Simulation summary

HSE06+SOC predicts that hole transport in I-Cu₂WS₄ has a Seebeck coefficient α for a doping density of 1e+18/cm³ at 900 K of 754 μV/K, a Seebeck coefficient α for a doping density of 1e+19/cm³ at 900 K of 556 μV/K, a Seebeck coefficient α for a doping density of 1e+20/cm³ at 900 K of 360 μV/K and a Seebeck coefficient α for a doping density of 1e+21/cm³ at 900 K of 177 μV/K.
r2SCAN+rVV10 shifted to the HSE06 gap gives C₁₈H₂₀Cu₂I₂N₂O₄S₂ (P1̄, No. 2) a RI at 589 nm (41° from the c axis) of 1.75, a refractive index n at 48° from [010] (λ = 589 nm) of 2.00 and a RI at 589 nm (53° from the c axis) of 2.01.
r2SCAN+SOC gives Li₂YScPd₂Sn₂ (P4̄m2, No. 115) a VB spin splitting of 7 meV, a conduction-band spin splitting of 0.00 meV and a linear spin-splitting coefficient of the conduction band of 0.17 eV Å.
r2SCAN+rVV10 predicts that C3H11IN2 (P21/c) has a volume of 10 Å3/atom. When it is measured, the volume is 10.55 Å³/atom (100 K, diffraction).
SevenNet-l3i5 (machine-learned potential) predicts that the (110) surface of KSrBr3 (Cmcm) (12.6 Å film) has a surface energy γ of 0.2 J m⁻².
DFT (r2SCAN) gives Ru₂CrAl (P4/mmm, No. 123) an ε″ (interband, 0.5 eV) of 53, an ε″ (interband, 0.75 eV) of 34, an ε″ (interband, 1 eV) of 36, an ε″ (interband, 1.25 eV) of 37, an ε″ (interband, 1.5 eV) of 35 and an ε″ (interband, 2 eV) of 30.
r2SCAN+rVV10 with HSE06 band edges gives the SiGe(110) (F4̄3m)/AlP(110) (F4̄3m) interface (remark: not checked against measurements) a valence band discontinuity ΔEv (positive if higher in SiGe) of 1.65 eV.
DFT (r2SCAN) gives Sr₃Ga₈ (Immm, No. 71) a mean Bader charge on strontium atoms of 1.38 e and a mean Bader charge on gallium atoms of -0.52 e.
DFT (r2SCAN) predicts that BaPt₃Si (P4mm, No. 99) has a colour parameter L* of 78, a CIELAB red-green coordinate a* of -1, a b* value of 3 and a CIE 1976 a,b chroma of 3.
DFT (r2SCAN) gives La2YbH8 (Immm) a colour parameter L* of 51, a CIELAB red-green coordinate a* of 4, a b* value of -11 and a CIE 1976 a,b chroma of 12.
HSE06+SOC predicts that holes in delafossite CuTaN2 (R-3m) has a peak thermoelectric power factor per relaxation time at 300 K of 42 ×10¹⁰ W/(m K² s), a peak thermoelectric power factor per relaxation time at 600 K of 96 ×10¹⁰ W/(m K² s) and a peak thermoelectric power factor per relaxation time at 900 K of 130 ×10¹⁰ W/(m K² s).
r2SCAN+rVV10 gives C₈H₈Br₂N₂O₃ (Cc, No. 9) an elastic modulus c46 of 1.3 GPa.